First-principles data

## intermetallic TaW3Rh2 (space group Cmmm)
PET-OMat-S (machine-learned potential) results
remark: without LO-TO splitting
top zone-centre optical mode: 210 cm-1

## Nd3NS3 (space group Pnma)
r2SCAN results
remark: without LO-TO splitting
top zone-centre optical mode: 568 cm-1

## HfRb2BrI5 (space group I4mm), using the Cs2HfBrI5 cell parameters
PBEsol results
remark: without LO-TO splitting
top zone-centre optical mode: 192 cm-1

## BaSb4O6 (space group P4/mmm)
SevenNet-l3i5 (machine-learned potential) results
remark: without LO-TO splitting
top zone-centre optical mode: 510 cm-1

## C10H9NO2 (space group P21), at 4 GPa
PET-OMAD-S+D3(BJ) (machine-learned potential) results
remark: without LO-TO splitting
top zone-centre optical mode: 3147 cm-1

## Ba2ZnGe (space group Fm-3m)
HSE06 results
remark: without LO-TO splitting
top zone-centre optical mode: 104 cm-1

## Al2BiO5 (aluminum bismuth oxide) (space group C2/c)
MACE-MPA-0 (machine-learned potential) results
remark: without LO-TO splitting
top zone-centre optical mode: 671 cm-1

## Ga5InBAs7 (space group R3m), uniaxial strain ∥ [0001]: -1.5%
PET-OMAD-S+D3(BJ) (machine-learned potential) results
remark: without LO-TO splitting
top zone-centre optical mode: 638 cm-1

## ordered BeHg0.5Zn0.5S2 (space group P3m1)
PET-OMat-S+D3(BJ) (machine-learned potential) results
remark: without LO-TO splitting
top zone-centre optical mode: 626 cm-1

## ZrGeTe3Se (space group Cmc21)
r²SCAN+rVV10 results
remark: without LO-TO splitting
top zone-centre optical mode: 249 cm-1

## K2CdSnS4 (potassium cadmium tin sulfide) (space group C2), uniaxial strain ∥ [010]: +1.6%
r2SCAN results
remark: without LO-TO splitting
top zone-centre optical mode: 351 cm-1

## GaCdAsS (space group R3m)
HSE06 results
remark: without LO-TO splitting
top zone-centre optical mode: 314 cm-1

## LuBaO6Br (space group P312), at 6 gigapascals
r2SCAN results
remark: without LO-TO splitting
top zone-centre optical mode: 668 cm-1

## Al2MgSiN4 (space group P21)
r2SCAN results
remark: without LO-TO splitting
top zone-centre optical mode: 881 cm-1

## CaMg2Hf9O3 (calcium magnesium hafnium oxide) (space group P-3m1)
MACE-MPA-0 (machine-learned potential) results
remark: without LO-TO splitting
top zone-centre optical mode: 405 cm-1

## intermetallic Na2Rh (space group Fm-3m), at 4 gigapascals
PBEsol results
remark: doubtful; without LO-TO splitting
top zone-centre optical mode: 203 cm-1

## TiSiCSn (space group R3m)
HSE06 results
remark: doubtful: the run may have ended in a false, metastable or unconverged electronic or spin state; without LO-TO splitting
top zone-centre optical mode: 852 cm-1

## Sr6CaSn(BO3)6 (space group R-3)
r2SCAN results
remark: without LO-TO splitting
top zone-centre optical mode: 1347 cm-1

## A-type Y2O3 (space group P-3m1)
PBEsol results
remark: without LO-TO splitting
top zone-centre optical mode: 504 cm-1
experiment: Y2O3 (Ia-3): highest zone-centre phonon 592 cm⁻¹ (powder, Raman)

## ordered Cs1.5Li1.5As (space group R-3m)
HSE06 results
remark: without LO-TO splitting
top zone-centre optical mode: 484 cm-1

## FrK3F4 (francium potassium fluoride) (space group Cmmm)
HSE06 results
remark: without LO-TO splitting
top zone-centre optical mode: 270 cm-1

## RuGeSi (space group P-62m)
PET-OMat-S (machine-learned potential) results
remark: without LO-TO splitting
top zone-centre optical mode: 375 cm-1

## rock-salt VN (space group Fm-3m)
r2SCAN results
remark: without LO-TO splitting
top zone-centre optical mode: 456 cm-1

## CuLa2AsS5 (space group Cmc21)
r2SCAN results
remark: has imaginary modes; without LO-TO splitting
top zone-centre optical mode: 325 cm-1